* Ba6AuAs2 (C2/m): r²SCAN+rVV10 nearest-neighbour bond length d(Ba–As) 3.20 Å, nearest-neighbour bond length d(Ba–Au) 3.26 Å
* Sc2Rh4ZnGe (R-3m, No. 166): r²SCAN+rVV10 enthalpy of formation -0.9 eV/atom
* RhPd3Si2 (Pmc21, No. 26): DFT (r2SCAN) enthalpy of formation -0.7 eV/atom
* BaPdO2 (Cmcm, No. 63): DFT (r2SCAN) energy separation between the two highest valence bands 0.52 eV
* MgIrSi2 (Cmcm, No. 63): DFT (r2SCAN) Ir 5d orbital occupancy per atom 8.2, normalized first moment of the occupied Ir 5d projected density of states about EF -3.92 eV, Si 3p orbital occupancy per atom 3.0, normalized first moment of the occupied Si 3p projected density of states about EF -4.39 eV
* V5Mn4Ir (P4/mmm): DFT (r2SCAN) absorption cross section per unit volume of a small sphere in water from 400 to 700 nm 11 μm²/μm³, absorption cross section per unit volume of a small sphere in water from 700 to 1350 nm 5.1 μm²/μm³
* α-FeSi2 on GaP(001): r²SCAN with HSE06 band edges (remark: this method failed a lab check: a barrier's change between two contacts on one III–V crystal; this method failed a lab check: a barrier's change between two nitrides or other such compounds on Si or Ge) n-type barrier height 1.01 eV, p-type barrier height 1.23 eV
* CuN2F2 (C2/m, No. 12): r²SCAN+rVV10 volume 14 Å^3/atom
* Rb2PmSmTe4 (P2/m): r²SCAN+rVV10 shifted to the HSE06 gap (remark: 4f levels left out) calculated absorption onset relative to the band gap 0.76 eV, E_onset (direct absorption, α = 10/μm) 2.77 eV, α at 589 nm (direct transitions only) 0.00 per μm, theoretical maximum power conversion efficiency of a 0.5 μm thick solar cell from direct absorption 6.5 %
* La3Zn2Al (P4/mmm, No. 123): DFT (r2SCAN) stiffness coefficient c11 68.0 GPa, stiffness coefficient c12 36.0 GPa, stiffness coefficient c13 39.5 GPa, stiffness coefficient c33 68.4 GPa, stiffness coefficient c44 35.6 GPa, stiffness coefficient c66 39.9 GPa
* LaMg3 (110) deposited on MgF2 (110): r²SCAN+rVV10 shortest distance across the interface 2.06 Å, dipole-induced potential shift at the interface -0.180 eV
* RuPt (P4/mmm, No. 123), +3.6% shear strain between [100] and [001]: vdW-DF3-opt2 density of electronic states g(E) within roughly 0.2 eV on either side of the Fermi level 1.395 states/eV per atom, average vF 4.663 10⁵ m/s, E(ε) − E(0) 12.71 meV/atom, shearing stress 7.642 GPa
* MgHg2Zn2S5 (R3m): DFT (PBEsol) calculated bandgap 0.7 eV
* beta-FeB (Pnma): BLYP volume 8 Å^3/atom; vs experiment: volume = 8.23 Å³/atom (300 K, diffraction)
* MgTiIr2 (Fm-3m, No. 225): DFT (r2SCAN) electron band mass 0.14 m0
* BaIrPtO6 (P312, No. 149), -0.5% biaxial strain in the (0001) plane: r²SCAN+rVV10 largest on-site spin moment 1.376 μ_B
* Rb2KNpF8 (I-4m2, No. 119): DFT (r2SCAN) nearest-neighbour bond length d(Np–F) 2.19 Å, nearest-neighbour bond length d(K–F) 2.75 Å, nearest-neighbour bond length d(Rb–F) 2.78 Å
* Na2BaCuV2O8 (C2/c, No. 15): r²SCAN+U θCW -1.7 K; vs experiment: Curie-Weiss temperature = -3 K (for Cu, roughly, by magnetic susceptibility, on a polycrystal)
* GdNiO3 (Pnma): r²SCAN+U volume 11 Å^3/atom
* SrCaGaGeN (P21/m, No. 11), electrons in the conduction band: r²SCAN with spin–orbit coupling (remark: The undoped crystal's own electrons and holes change the coefficient by 10 μV/K or more up to 10¹⁸ per cm³ at 300 K, up to 10²⁰ at 600 K and up to 10²⁰ at 900 K, and the second set's often at heavier doping and lower temperature too. Those values, of which some even have their sign reversed, hang on the gap, and on giving electrons and holes the same relaxation time. r2SCAN usually makes a gap too narrow. HSE06 gives these bands a gap of 0.49 eV) Seebeck coefficient at 600 K and a carrier concentration of 1e+18 cm⁻³ 108 uV/K, Seebeck coefficient at 600 K and a carrier concentration of 1e+19 cm⁻³ -6 uV/K, Seebeck coefficient at 600 K and a carrier concentration of 1e+20 cm⁻³ -226 uV/K, Seebeck coefficient at 600 K and a carrier concentration of 1e+21 cm⁻³ -82 uV/K
* TiRhPt (P63/mmc, No. 194): DFT (r2SCAN) bulk resistivity times mean free path along the axis where the product is largest 20.0 ×10⁻¹⁶ Ω m²
* Ca6PdBi2 (P-62m): r²SCAN+rVV10 N(EF) including spin-orbit coupling 0.48 per eV per atom
* SrZnPF (P4/nmm, No. 129), at 600 K: DFT (r2SCAN) lattice thermal conductivity 2.9 W m-1 K-1, isotope-pure lattice thermal conductivity (LTC) 2.9 W m-1 K-1, lattice thermal conductivity at a grain size of 100 nm 2.3 W m-1 K-1, phonon thermal diffusivity 1.3 mm²/s, isochoric heat capacity per unit volume 2.23 MJ/(m³ K), heat-capacity-weighted anharmonic phonon linewidth as a percentage of frequency 4.8
* TbNiAl4 (Cmcm, No. 63): DFT (r2SCAN) nearest-neighbour bond length d(Ni–Al) 2.29 Å, smallest aluminum–aluminum separation d_min 2.59 Å, nearest-neighbour bond length d(Tb–Al) 3.00 Å